{"formula": "skippenite (Bi2TeSe2)", "case": "N substituting for Te, at the defect's most favorable μ limit", "xc": "r2SCAN+rVV10 with HSE06 band edges", "midgap formation energy [eV]": 3.25}
{"formula": "gallium(III) nitride (GaN)", "case": "at the r2SCAN geometry", "xc": "G0W0 and the Wannier-Mott model, for the lowest exciton, which may be dark or indirect", "remark": "with the binding by the Wannier–Mott model", "calculated optical band gap energy [eV]": 3.44, "lab value": "band gap = 3.5 eV (wurtzite)"}
{"formula": "Sb4As3", "sg": "R-3m", "xc": "r2SCAN+rVV10", "magnetic moment per atom [Bohr magnetons per atom]": 0.00}
{"formula": "YInOS2", "sg": "P4/nmm", "xc": "PBEsol", "remark": "without LO-TO splitting", "maximum zone-center phonon frequency (no LO-TO splitting) [cm^-1]": 526}
{"formula": "SrAl2Ge2", "sg": "P-3m1", "xc": "r2SCAN", "direction-averaged coefficient of linear thermal expansion (CLTE) at 300 K [ppm/°C]": 11.8, "mean CLTE, 300 K to 1000 K [ppm/°C]": 12.5, "direction-averaged linear thermal expansivity at 300 K from a full quasi-harmonic calculation [ppm/°C]": 12.4, "average Gruneisen parameter at 300 K": 1.28, "rate of pressure rise with temperature at constant volume at 300 K [MPa/K]": 2.1, "ΔV_ZP/V_static [% of volume]": 0.52}
{"formula": "CaMg3Ag2", "sg": "P6/mmm", "xc": "r2SCAN", "real part of the dielectric function at 633 nm": -14, "imaginary part of the relative permittivity at 633 nm": 9.2}
{"formula": "La2IrGa3", "sg": "Fmmm", "xc": "r2SCAN", "orbital-resolved DOS at E_F for La 5d (eV⁻¹ per La atom)": 0.65, "orbital-resolved DOS at E_F for La 4f (eV⁻¹ per La atom)": 0.10, "orbital-resolved DOS at E_F for Ir 5d (eV⁻¹ per Ir atom)": 0.57, "orbital-resolved DOS at E_F for Ga 4s (eV⁻¹ per Ga atom)": 0.027, "orbital-resolved DOS at E_F for Ga 4p (eV⁻¹ per Ga atom)": 0.53}
{"formula": "AlB2-type MgB2", "sg": "P6/mmm", "xc": "r2SCAN+SOC", "mean density of states in a window of roughly ±0.4 eV centred on E_F [states/eV per atom]": 0.213, "Drude ħω_p (rms average over x, y and z) [eV]": 7.095, "Drude ħω_p (ab-plane component) [eV]": 7.259, "c-axis unscreened plasma energy [eV]": 6.754, "(ρλ)_avg over directions [10⁻¹⁶ Ω m²]": 9.313, "basal-plane resistivity scaling figure of merit (ρ_0λ) [10⁻¹⁶ Ω m²]": 8.646, "lab value": "plasma energy = 6.3 eV (in the basal plane, 295 K, ellipsometry and reflectivity), plasma energy = 6.3 eV (roughly, along c, from the spectral weight below 1.7 eV, at room temperature, by ellipsometry and reflectivity, on a single crystal)"}
{"formula": "Ni15Al4Si", "sg": "P4/mmm", "xc": "r2SCAN", "ρλ along the worst axis [×10⁻¹⁶ Ω m²]": 19.5, "degree of transport spin polarisation [%]": 12}
{"formula": "GaNbO3", "sg": "P21/c", "xc": "r2SCAN", "formation energy ΔE_cp relative to the most competing phases [meV atom⁻¹]": 28, "cohesive energy (E_coh) [eV/atom]": 5.91}
{"formula": "RbAgOsCl6", "sg": "P1", "xc": "r2SCAN+rVV10", "distance to the convex hull [meV atom⁻¹]": 60, "cohesive energy (E_coh) [eV/atom]": 3.31, "mass per unit volume [g/cm^3]": 4.09, "ΔE_f with SOC [eV/atom]": -1.046}
{"formula": "Gd0.5Y0.5TaO4", "sg": "C2/c", "case": "disordered solid solution", "xc": "r2SCAN", "ΔH_mix [meV atom⁻¹]": 0.7, "enthalpic interaction parameter [eV per shared site]": 0.017, "net spin moment m_s [Bohr magnetons per atom]": 0.00, "mass per unit volume [g/cm^3]": 8.18, "excess volume relative to Vegard's law [%]": 0.0}
{"formula": "Sc2AuZn3", "sg": "Fmmm", "xc": "r2SCAN", "N(E_F) with SOC [per eV per atom]": 0.46}
{"formula": "K2CuBi", "sg": "Cmcm", "xc": "r2SCAN", "mass per unit volume [g/cm^3]": 4.273, "mean NN distance [angstrom]": 3.086, "lattice parameter along the a axis [angstrom]": 10.73, "unit cell dimension b [angstrom]": 7.965, "length of lattice vector c [angstrom]": 6.380, "avg. NN distance at the K site (15 neighbors) [angstrom]": 3.906}
{"formula": "TlPdTeO6", "sg": "P-31c", "xc": "r2SCAN", "n(Tl 6s) per atom summed over filled states": 1.1, "occupied Tl 6s band center relative to the Fermi level [eV]": -5.29, "n(Tl 6p) per atom summed over filled states": 0.7, "occupied Tl 6p band center relative to the Fermi level [eV]": -5.18, "n(Pd 4d) per atom summed over filled states": 8.0, "occupied Pd 4d band center relative to the Fermi level [eV]": -4.69}
{"formula": "Ca3SnSe4", "sg": "Cmmm", "xc": "r2SCAN+rVV10", "effective mass of holes in the a direction [m0]": 0.45, "c-axis hole effective mass [m0]": 1.0, "effective hole mass parallel to b [m0]": 4.7}
{"formula": "ZrIrAl", "sg": "P-62m", "xc": "SevenNet-l3i5 (machine-learned potential)", "remark": "without LO-TO splitting", "maximum zone-center phonon frequency (no LO-TO splitting) [cm^-1]": 293}
{"formula": "Cu3Au4Ga", "sg": "Cmmm", "xc": "r2SCAN", "N(E_F) with SOC [per eV per atom]": 0.30}
{"formula": "LiSeBr4", "sg": "P-1", "xc": "r2SCAN+rVV10", "valence-band hole effective mass at an angle of 6° to the reciprocal axis a* [m0]": 0.18, "hole effective mass m_h* at 7° to the [01−1] axis [m0]": 1.7, "hole effective mass m_h* at 10° to the [011] axis [m0]": 2.8}
{"formula": "MgFeGe", "sg": "Pnma", "xc": "r2SCAN", "average Bader volume of Mg [Å³]": 6.2, "average Bader volume of Fe [Å³]": 15.5, "average Bader volume of Ge [Å³]": 27.1}
{"formula": "C4H6N2O", "sg": "C2/c", "xc": "r2SCAN+rVV10", "mean atomic volume [Å^3/atom]": 8.7, "lab value": "volume = 9.17 Å³/atom (100 K, diffraction)"}
{"formula": "HfGeSeTe3", "sg": "Cmc21", "case": "at 4 GPa", "xc": "r2SCAN+D3(BJ)", "d_max from Hf to its first coordination shell [angstrom]": 2.954, "volumetric strain [%]": -10.60}
{"formula": "Ag2InGaTe4", "sg": "I-4", "case": "temperature: 300", "xc": "derived from AMSET without the carriers' screening of phonons (r2SCAN's bands fitted to HSE06's, with spin-orbit coupling), and from the phonons' Boltzmann equation (r2SCAN)", "figure of merit zT at 600 K and optimal hole doping, with κ_l scaled from its 300 K value": 0.82}
{"formula": "Sn(100) on bixbyite-type Sc2O3(110)", "xc": "r2SCAN+rVV10", "remark": "this method failed a lab check: a work of adhesion's change between two substrates", "ideal work of separation (W_sep) [J m⁻²]": 0.68, "metal–substrate work of adhesion W_a (not exceeding 2σ_metal) [J m⁻²]": 0.68, "contact angle [degrees]": 81}
{"formula": "glassy (Ge0.5Si0.5)O2", "xc": "r2SCAN+rVV10", "remark": "a learned potential made the glass; this method failed its lab check; its conductivities tend to be low", "Allen–Feldman thermal conductivity κ_AF at 300 K [W/m-K]": 0.662, "thermal diffusivity at 300 K [mm²/s]": 0.386}
{"formula": "Ag3MnBr2Cl6", "sg": "C2/m", "xc": "HSE06", "largest sphere-integrated Mn moment magnitude [Bohr magnetons]": 3.77, "largest sphere-integrated Ag moment magnitude [Bohr magnetons]": 0.33, "largest sphere-integrated Br moment magnitude [Bohr magnetons]": 0.24, "largest sphere-integrated Cl moment magnitude [Bohr magnetons]": 0.11}
{"formula": "Ni2PdCu9", "sg": "P4/mmm", "xc": "r2SCAN", "ρλ along the worst axis [×10⁻¹⁶ Ω m²]": 9.02}
{"formula": "NbRu4Al3", "sg": "Pmmm", "xc": "PBEsol", "ΔE_f [eV/atom]": -0.61}
{"formula": "rock-salt tin monoselenide", "xc": "LDA", "remark": "doubtful: the cell's symmetry or starting geometry may have kept it from a lower structure", "mean atomic volume [Å^3/atom]": 25.6, "lab value": "volume = 27.27 Å³/atom (diffraction)"}
{"formula": "V4GaC2S", "sg": "P-6m2", "xc": "r2SCAN", "G [GPa]": 128, "Young modulus [GPa]": 314, "lateral contraction ratio ν": 0.23, "mass per unit volume [g/cm^3]": 5.95, "bulk modulus B [GPa]": 194, "universal anisotropy index A^U": 0.23}
{"formula": "Ca6ZrO8", "sg": "Fm-3m", "xc": "r2SCAN", "per-axis rms displacement of Ca atoms from equilibrium at 298 K [angstrom]": 0.076, "per-axis rms displacement of Zr atoms from equilibrium at 298 K [angstrom]": 0.058, "per-axis rms displacement of O atoms from equilibrium at 298 K [angstrom]": 0.076}
{"formula": "cubic ZnSe(110) on tetragonal PbTiO3(100)", "xc": "r2SCAN+rVV10", "separation work [J m⁻²]": 0.572, "minimum atom–atom distance between film and substrate [angstrom]": 2.01, "interface dipole (ID) [eV]": 0.503}